Calculated properties

## monoclinic Sr3MgCo2O6 (strontium magnesium cobalt oxide) (C2, #5)
MACE-MPA-0 (machine-learned potential) results
remark: not the ground state
bulk modulus: 79 GPa

## trigonal Ba2SrO3 (barium strontium oxide) (P-3m1, #164)
r2SCAN results
bulk over shear modulus: 1.89
longitudinal sound speed: 4.90 km/s
transverse sound speed: 2.73 km/s
mean sound speed: 3.04 km/s
Debye temperature: 334 K
minimum lattice thermal conductivity: 0.79 W/(m K)

## K2Zn2TeO6 (C2/m)
r2SCAN results
distance to the next valence band: 0.19 eV

## tetragonal Sr2Pd3AlGe4 (strontium palladium aluminum germanide) (P-4m2, #115)
r2SCAN results
resistivity times mean free path along worst axis: 28.2 ×10⁻¹⁶ Ω m²

## Li3NbO4 (Imm2)
PBEsol results
volume: 18.8 Å³/atom
measured: Li3NbO4 (C2/m): volume = 9.39 Å³/atom (20 K, diffraction)

## orthorhombic CdCrO4 (cadmium chromium oxide) (Cmcm, #63), electron carriers
r2SCAN + SOC results
Seebeck coefficient at 300 K (doping 1e+18 per cm³): -654 μV/K
Seebeck coefficient at 300 K (doping 1e+19 per cm³): -456 μV/K
Seebeck coefficient at 300 K (doping 1e+20 per cm³): -263 μV/K
Seebeck coefficient at 300 K (doping 1e+21 per cm³): -110 μV/K

## InAlNbTe5 (P21), no spin
r2SCAN+rVV10 results
density: 5.50 g/cm³
cohesive energy: 3.68 eV/atom
states at Fermi level: 0.279 per eV per atom

## trigonal CsCeMo2O8 (cesium cerium molybdenum oxide) (P-3m1, #164)
r2SCAN+U results
energy above hull: 32 meV/atom
density: 3.64 g/cm³

## monoclinic Hf2TiPtS8 (hafnium titanium platinum sulfide) (P2/m, #10)
PBEsol0 results
median energy of the optical transitions: 5.096 eV

## orthorhombic La-Ga-Bi compound La5GaBi2 (Pbam, #55)
r2SCAN+rVV10 results
site moments (Ga): -0.11 μB
site moments (Bi): -0.03 μB

## rhombohedral Y-Co-Ni compound YCo2Ni (R-3m, #166)
r2SCAN results
bulk modulus: 130 GPa

## rhombohedral C2CaF6O6S2 (R-3, #148), +2.4% equibiaxial strain in (0001), other strain components zero
GW (G0W0@HSE06) results
theoretical smallest direct gap: 10.70 eV